Compound	Space group	Case	Theory	Remark	Result	experiment
AlBP2	Pmc21	-	HSE	-	theoretical smallest direct gap 1.387 eV	-
SrPdAs2	Cmcm	-	r²SCAN	-	bulk modulus 76 GPa	-
Ag3GeF7	Cm	-	r²SCAN	-	low-frequency dielectric constant 10.1	-
BaPr2Sc2O7	P42/mnm	Sc vacancy	r2SCAN with HSE06 band edges	-	ZPL position for electron capture by a center of charge +1 3.70 eV; relaxation energy for electron capture in charge state +1 2.98 eV	-
In4AuIrSr2	Amm2	-	r²SCAN	metallic, and in good metals electrons carry most of the heat	ratio of bulk to shear moduli (K/G) 1.99; longitudinal wave speed cL 3.29 km s⁻¹; shear wave velocity 1.81 km s⁻¹; average sound velocity 2.02 km s⁻¹; θD 205 K; theoretical minimum κL 0.45 W m-1 K-1	-
tin(II) oxide	Pmn21	Li(i), defect formation energy minimized over growth conditions	r2SCAN+rVV10 with HSE06 band edges	-	formation energy ΔEf with the Fermi level at the center of the bandgap 1.30 eV	-
KZn4B3O9	P2/c	-	LAK	-	volume 12.9 A^3/atom	volume = 12.70 Å³/atom (diffraction)
cubic indium monophosphide	F-43m	O(P)-S(P) complex	r²SCAN	the host may rearrange around O_P–S_P(0)	transition level ε(0/+2) measured from the VBM 0.64 eV	-